Simulation summary

## orthorhombic InSBr (space group Pmmn)
DFT-HSE06 results
theoretical lowest direct bandgap: 2.78 eV
crystallographic density D_x: 4.10 g/cm^3
energy relative to competing phases: 14 meV/atom

## monoclinic Al₃Np(BO₃)₄ (space group C2)
DFT-r2SCAN results
theoretical lowest direct bandgap: 1.92 eV

## rhombohedral Mg₃WO₆ (space group R3̄)
r2SCANh results
theoretical lowest direct bandgap: 4.74 eV
crystallographic density D_x: 5.42 g/cm^3
energy relative to competing phases: 34 meV/atom

## Mg(BH4)2 (space group P42nm)
DFT-HSE06 results
theoretical lowest direct bandgap: 6.70 eV
theoretical band gap with SOC: 6.70 eV

## trigonal BaInIO₆ (space group P312)
DFT-HSE06 results
theoretical lowest direct bandgap: 4.16 eV
theoretical band gap with SOC: 4.12 eV
theoretical minimum direct band gap with spin-orbit coupling: 4.15 eV

## YGaO3 (space group P63/mmc)
DFT-HSE06 results
theoretical lowest direct bandgap: 4.68 eV
theoretical band gap with SOC: 4.38 eV

## tetragonal PbEuTe₂ (space group P4/mmm)
DFT-HSE06 results
theoretical lowest direct bandgap: 1.33 eV

## rhombohedral SiP₂O₇ (space group R3̄)
DFT-HSE06 results
theoretical lowest direct bandgap: 8.71 eV

## rhombohedral Mn(SO₄)₂ (space group R3)
DFT-HSE06 results
theoretical lowest direct bandgap: 2.05 eV

## rhombohedral Na₂PdNpO₆ (space group R3̄)
DFT-HSE06 results
theoretical lowest direct bandgap: 2.63 eV

## orthorhombic RbP₅ (space group Pmc2₁)
DFT-HSE06 results
theoretical lowest direct bandgap: 2.06 eV
theoretical band gap with SOC: 2.05 eV

## triclinic C₁₂H₈F₆O₃ (space group P1̄)
DFT-HSE06 results
theoretical lowest direct bandgap: 4.20 eV
theoretical band gap with SOC: 4.20 eV

## cubic BaSnO₃ (space group Pm3̄m)
PBE0 results
theoretical lowest direct bandgap: 3.77 eV
crystallographic density D_x: 7.22 g/cm^3
energy relative to competing phases: -29 meV/atom
experiment: smallest direct gap = 3.1 eV (cubic perovskite, single crystal, optical transmission), density = 7.23 g/cm³ (cubic, calculated from lattice constant)

## Bi2MgSnO6 (space group R3)
r2SCANh results
theoretical lowest direct bandgap: 4.51 eV
theoretical band gap with SOC: 3.84 eV
crystallographic density D_x: 8.21 g/cm^3
energy relative to competing phases: 36 meV/atom

## triclinic C₁₄H₂₀N₆O₈S₂Zn (space group P1̄)
DFT-HSE06 results
theoretical lowest direct bandgap: 2.87 eV
theoretical band gap with SOC: 2.84 eV

## C8H8Br2O6 (space group P21/c)
DFT-HSE06 results
theoretical lowest direct bandgap: 3.65 eV
theoretical band gap with SOC: 3.64 eV

## orthorhombic SrZn₂O₃ (space group Immm)
DFT-HSE06 results
theoretical lowest direct bandgap: 3.62 eV
crystallographic density D_x: 5.96 g/cm^3
energy relative to competing phases: 45 meV/atom

## Mg2TeSe (space group P4/mmm)
DFT-HSE06 results
theoretical lowest direct bandgap: 1.67 eV
theoretical band gap with SOC: 1.19 eV
theoretical minimum direct band gap with spin-orbit coupling: 1.42 eV

## orthorhombic MnFe₃O₅ (space group Cmcm)
DFT-HSE06 results
theoretical lowest direct bandgap: 1.71 eV

## triclinic C₃₆H₃₄CoN₂O₆ (space group P1̄)
DFT-HSE06 results
theoretical lowest direct bandgap: 2.84 eV

## rhombohedral LaNd₃O₆ (space group R3̄)
DFT-HSE06 results
remark: 4f levels left out
theoretical lowest direct bandgap: 5.01 eV

## monoclinic ZnWO₄, geometry optimized with r2SCAN
B3LYP results
theoretical lowest direct bandgap: 4.74 eV

## Mn3GeI8 (space group R-3m)
DFT-HSE06 results
theoretical lowest direct bandgap: 3.18 eV
theoretical band gap with SOC: 3.07 eV

## wurtzite GaP (space group P6₃mc)
DFT-HSE06 results
theoretical lowest direct bandgap: 2.17 eV
theoretical band gap with SOC: 2.13 eV
experiment: GaP (P63mc): band gap = 2.19 eV (nanostructure, film, 10 K, photoluminescence excitation)